formula, space group, system, functional, remark, result, lab value
Y2HfN3, Immm, -, r²SCAN, -, ΔE_f -2.0 eV atom⁻¹, -
Ba6Al4(B6O13)(B6O14)(BO3)2, P-1, -, optB86b-vdW, -, cell volume per atom 13 A^3/atom, "volume 12.44 Å³/atom (290 K, diffraction)"
LiSbO3, Pnna, -, r²SCAN, -, cell volume per atom 11 A^3/atom, volume 10.78 Å³/atom (diffraction)
SmZrF7, P21/c, -, r²SCAN, -, compression modulus 46 GPa, -
Y4GaS3, I4/mmm, -, r²SCAN, -, mean Bader basin volume V_Bader of Y 15.8 Å³; mean Bader basin volume V_Bader of Ga 32.4 Å³; mean Bader basin volume V_Bader of S 27.8 Å³, -
HgTe, F-43m, -, GGA-PBEsol, doubtful: two programs disagree under PBEsol, isotropically averaged linear thermal expansion coefficient (TEC) at 300 K 5.021 ppm/K, "linear thermal expansion coefficient 4.75 10⁻⁶/K (zincblende, 283 K, three-terminal capacitance dilatometer)"
Hg3ZnS4, Amm2, Imm2 site ordering, Stillinger-Weber (force field), -, energy relative to the ordered P-43m structure 5.061 meV per atom, -
RbPu2Br5, I4/mcm, -, r2SCAN+U, -, shortest Pu–Br bond length 3.06 Å; shortest Rb–Br bond length 3.64 Å, -